Computed values

| crystal | space group | system | functional | result | experimental value |
|---|---|---|---|---|---|
| As2 Ba1 O6 | C2/c, No. 15 | mobile electrons | r2SCAN + spin-orbit coupling | highest power factor over relaxation time (300 K) 2.9 ×10¹⁰ W/(m K² s); highest power factor over relaxation time (600 K) 7.8 ×10¹⁰ W/(m K² s); highest power factor over relaxation time (900 K) 13 ×10¹⁰ W/(m K² s) | - |
| Co3 Fe2 Ge1 | P-3m1, No. 164 | uniaxial strain ε = -2% along [0001] | PBEsol+SOC | computed band gap 0.00 eV | - |
| La2 Pt1 Rh3 Sn4 | P-4m2, No. 115 | - | DFT-r2SCAN | resistivity times mean free path along worst axis 35.8 ×10⁻¹⁶ Ω m² | - |
| Bi | Im-3m, No. 229 | - | r2SCAN+rVV10 | volume 30.6 Å³/atom | Bi (R-3m): volume = 35.07 Å³/atom (78 K, diffraction) |
| Ti5GaSn2 | I4/mcm | - | DFT-r2SCAN | shear modulus 60.7 GPa; Young's modulus 155 GPa; Poisson ratio 0.27; density 6.34 g/cm³; hydrostatic bulk modulus 114 GPa; universal anisotropy index 0.37 | - |
| Y2MgAl3 | P63/mmc | - | DFT-r2SCAN | field gradient Vzz (Y) 3.75 ×10²¹ V/m²; field gradient's asymmetry (Y) 0.00; field gradient Vzz (Mg) 0.51 ×10²¹ V/m²; field gradient's asymmetry (Mg) 0.00; quadrupole coupling size (Mg) 2.44 MHz; highest NQR line (Mg) 0.732 MHz | - |
| Ba2 Mn1 S6 U1 | Fm-3m, No. 225 | - | LDA+U | largest spin moment on one atom 4.108 μB | - |
| RhBiSb | P21/c | - | DFT-r2SCAN | interband ε2 (0.5 eV) 40; interband ε2 (0.75 eV) 37; interband ε2 (1 eV) 38; interband ε2 (1.25 eV) 30; interband ε2 (1.5 eV) 27; interband ε2 (2 eV) 25 | - |